DFT results

barium plutonium titanium oxide BaPuTi2O6 (Pmmm); r2SCAN+U; magnetisation 0.56 T; spin polarisation at Fermi level 100 %
CuMnP2O8 (P2_1/m); r2SCAN+U; magnetisation 0.32 T; spin polarisation at Fermi level 96 %
potassium protactinium plutonium sulfide K4PaPu3S8 (R-3m); r2SCAN+rVV10; magnetisation 0.46 T; spin polarisation at Fermi level 100 %
CuNi2Ti3P6O24 (P1); r2SCAN+U; magnetisation 0.14 T
Co5Pt intermetallic (Cm); r2SCAN meta-GGA; magnetisation 1.61 T; spin polarisation at Fermi level -63 %
zinc manganese sulfide ZnMn4S8 (R-3m); r2SCAN meta-GGA; magnetisation 0.20 T; spin polarisation at Fermi level 31 %
strontium niobium fluoride SrNb2F11 (Ibam); r2SCAN meta-GGA; magnetisation 0.054 T; spin polarisation at Fermi level 100 %
CoPd3 intermetallic (R-3m); r2SCAN meta-GGA; magnetisation 0.63 T; spin polarisation at Fermi level -62 % [experiment: CoPd3 (alloy, Fm-3m): saturation moment per atom 0.85 μB (magnetic induction)]
Cu2Fe3V(PO4)6 (P1); r2SCAN+U; magnetisation 0.14 T
calcium manganese gallium selenide Ca2MnGaSe5 (Cmc2_1); r2SCAN meta-GGA; magnetisation 0.22 T; spin polarisation at Fermi level 100 %
Co3Pt intermetallic (Pmmm); r2SCAN meta-GGA; magnetisation 1.50 T; spin polarisation at Fermi level -68 % [experiment: Co3Pt (phase not stated): saturation magnetisation 1.382 T]
Mn3Pd3Pt2 intermetallic (Cmmm); r2SCAN meta-GGA; magnetisation 0.42 T; spin polarisation at Fermi level -23 %